BaCaO₄Ru [I4mm, #107] by DFT-PBE → a-axis length 3.908 Å, lattice parameter c 12.90 Å, ρ 5.769 g/cm3, mean NN distance 2.139 Å, mean separation ⟨d⟩ between ruthenium and its 6 closest neighbors 2.004 Å
CuDyF₆ [I4/m, #87] by DFT-r2SCAN → ρ 4.48 g/cm3
bcc molybdenum by revPBE → density of states N(E) averaged over approximately E_F ± 0.2 eV 0.629 states/eV per atom, avg. Fermi velocity v_F 7.775 10⁵ m/s, Drude ħω_p (rms average over x, y and z) 8.447 eV, orientationally averaged ρλ figure of merit 6.156 10⁻¹⁶ Ω m²; vs observed: plasma energy = 7.5 eV; Mo (Im-3m): product of resistivity and mean free path = 6.2 10⁻¹⁶ Ω m² (film, 295 K, by Fuchs' model, Fuchs-Sondheimer fit of resistivity against thickness)
KTlCl2 [P4/nmm] by optB86b-vdW → volume per atom 31.7 Å³/atom